Experimental results

Measurements on Y2C3 (I-43d, Z = 8, polycrystal, powder X-ray diffraction) yield a unit cell volume of 556.6 Å³. Measurements on Rb3Bi (Fe3Al type (D0_3), Fm-3m, 16 atoms per cell) yield a unit cell volume of 704.5 Å³. By experiment, one obtains for CoCu2O3 (Pmmn, 12 atoms per cell, diffraction) a unit cell volume of 119.8 Å³. Measurements on RhSeCl (P63mc, 6 atoms per cell, X-ray diffraction) yield a unit cell volume of 122 Å³. By experiment, one obtains for WSe2 (2H hexagonal, P63/mmc, 6 atoms per cell, quoted from earlier work) a unit cell volume of 120.9 Å³. By experiment, one obtains for ZnC2S2(OF)6 (R-3, hexagonal axes, Z = 3, synchrotron X-ray powder diffraction) a unit cell volume of 672.3 Å³. Measurements on HoRh2Si2 (I4/mmm, Z = 2) yield a unit cell volume of 159.4 Å³. By experiment, one obtains for C10H9BrO2 (P-1, Z = 2, 150 K, diffraction) a unit cell volume of 476.1 Å³. Measurements on C8H10O3 (P-1, 42 atoms per cell, 293 K, diffraction) yield a unit cell volume of 403.9 Å³. Measurements on Tm2In (P63/mmc, Z = 2, diffraction) yield a unit cell volume of 159.5 Å³. By experiment, one obtains for K2SbPO6 (Pnma, Z = 4, diffraction) a unit cell volume of 612.7 Å³. Measurements on LiSnAu (P63/mmc, Z = 2, X-ray diffraction) yield a unit cell volume of 114.1 Å³. By experiment, one obtains for LaIr3B2 (CeCo3B2 type, P6/mmm, Z = 1) a unit cell volume of 82.91 Å³. By experiment, one obtains for Ce5Ga3 (I4/mcm, Z = 4, diffraction) a unit cell volume of 862.1 Å³. By experiment, one obtains for CsC6O3N2H4Cl3 (P21/m, 38 atoms per cell, 200 K, diffraction) a unit cell volume of 545.6 Å³. Measurements on ZnAl2O4 (normal spinel, Fd-3m, Z = 8, powder X-ray diffraction) yield a unit cell volume of 529.7 Å³.